Computed values

Formula, Symmetry, Theory, Result, expt.
LaNi9Si3, C2/m, r²SCAN, energy above the convex hull 102 meV atom⁻¹; energy of cohesion 5.01 eV atom⁻¹; electronic DOS g(E_F) 0.61 per eV per atom; bare Sommerfeld coefficient 18.6 mJ/(mol K²); crystal density 7.86 g cm⁻³, -
GaSiS3, P-31m, "r2SCAN+rVV10, harmonic", r2SCAN first phonon gap ω_top/ω_bottom (no gap = 1) 1.15; zero-point energy E_ZP from r2SCAN phonons 48.5 meV atom⁻¹; r²SCAN-calculated S_vib at 298 K 127.5 J/(mol K), -
ThCr2Si2-type YIr2Si2, -, r²SCAN, energy above the convex hull 0.0 meV atom⁻¹; energy of cohesion 6.72 eV atom⁻¹; electronic DOS g(E_F) 0.35 per eV per atom; bare Sommerfeld coefficient 4.15 mJ/(mol K²); crystal density 10.73 g cm⁻³; formation energy with SOC -1.156 eV atom⁻¹, "YIr2Si2 (P4/nmm): Sommerfeld coefficient 8 mJ/(mol K²) (from the heat capacity, on a polycrystal)"
Ti2CoAg, P4/mmm, r²SCAN, energy above the convex hull 117 meV atom⁻¹; energy of cohesion 4.35 eV atom⁻¹; electronic DOS g(E_F) 0.81 per eV per atom; bare Sommerfeld coefficient 7.60 mJ/(mol K²); crystal density 7.16 g cm⁻³, -
VCr2Ga, Ama2, r²SCAN, vib. entropy (50 K) 5.2 J/(mol K); vib. entropy (100 K) 28.4 J/(mol K); vib. entropy (200 K) 77.2 J/(mol K); vib. entropy (298 K) 112.4 J/(mol K); vib. entropy (600 K) 179.2 J/(mol K); vib. entropy (1000 K) 229.6 J/(mol K), -
Y3Ni4Ga4, I-43m, "r2SCAN, quasi-harmonic to first order, at constant pressure, with the electrons' part, if any", r2SCAN-calculated heat capacity Cp at 300 K 267 J/(mol K), -
SrCuTeO6, P-31m, PBEsol+DMFT, Sommerfeld parameter γ 28.773 mJ/(mol K²), -
Mg2RhAu3, Pm, r²SCAN, energy above the convex hull 94 meV atom⁻¹; energy of cohesion 3.56 eV atom⁻¹; electronic DOS g(E_F) 0.43 per eV per atom; bare Sommerfeld coefficient 6.06 mJ/(mol K²); crystal density 12.3 g cm⁻³; formation energy with SOC -0.385 eV atom⁻¹, -
La3Ni4Ge4, Immm, r²SCAN, energy above the convex hull 0.0 meV atom⁻¹; energy of cohesion 4.91 eV atom⁻¹; electronic DOS g(E_F) 0.76 per eV per atom; bare Sommerfeld coefficient 19.7 mJ/(mol K²); crystal density 7.35 g cm⁻³, -
VS (vanadium(II) sulfide), P6_3/mmc, r²SCAN, equilibrium volume at 300 K 15.86 Å3/atom; density at 300 K 4.35 g cm⁻³; bulk modulus K_0 in the static approximation 96 GPa; incompressibility at 0 K 94 GPa; incompressibility at 300 K 92 GPa; C_p(300 K) 44.8 J/(mol K), "volume 14.21 Å³/atom (diffraction), density 4.89 g/cm³ (hexagonal, theoretical density)"
hexagonal InGaO3, P6_3/mmc, r²SCAN, constant-volume heat capacity at 50 K 12.5 J/(mol K); constant-volume heat capacity at 100 K 36.0 J/(mol K); constant-volume heat capacity at 200 K 74.5 J/(mol K); constant-volume heat capacity at 298 K 95.5 J/(mol K); constant-volume heat capacity at 600 K 116.0 J/(mol K); constant-volume heat capacity at 1000 K 121.5 J/(mol K), -
ordered NiGa0.75Al0.25, P4/mmm, r²SCAN, energy above the convex hull 28 meV atom⁻¹; energy of cohesion 4.28 eV atom⁻¹; electronic DOS g(E_F) 0.40 per eV per atom; bare Sommerfeld coefficient 1.90 mJ/(mol K²); crystal density 8.24 g cm⁻³, -
SrCa2Ge6, P6/mmm, r²SCAN, energy above the convex hull 141 meV atom⁻¹; energy of cohesion 3.67 eV atom⁻¹; electronic DOS g(E_F) 0.41 per eV per atom; bare Sommerfeld coefficient 8.64 mJ/(mol K²); crystal density 4.64 g cm⁻³, -
Rb2LiVCl6, C2/m, r2SCAN+U, constant-volume heat capacity at 50 K 100 J/(mol K); constant-volume heat capacity at 100 K 170 J/(mol K); constant-volume heat capacity at 200 K 221 J/(mol K); constant-volume heat capacity at 298 K 236 J/(mol K); constant-volume heat capacity at 600 K 246 J/(mol K); constant-volume heat capacity at 1000 K 248 J/(mol K), -
B2 RuGa, -, GGA-PBEsol, mean linear thermal expansivity at 300 K 10.32 ×10⁻⁶ K⁻¹; Grüneisen constant γ at 300 K 2.350; heat capacity at constant pressure (300 K) 49.22 J/(mol K); entropy (298.15 K) 65.50 J/(mol K), -
Sc6PdGa5, Cmmm, r²SCAN, energy above the convex hull 38 meV atom⁻¹; energy of cohesion 4.22 eV atom⁻¹; electronic DOS g(E_F) 0.59 per eV per atom; bare Sommerfeld coefficient 16.6 mJ/(mol K²); crystal density 5.39 g cm⁻³, -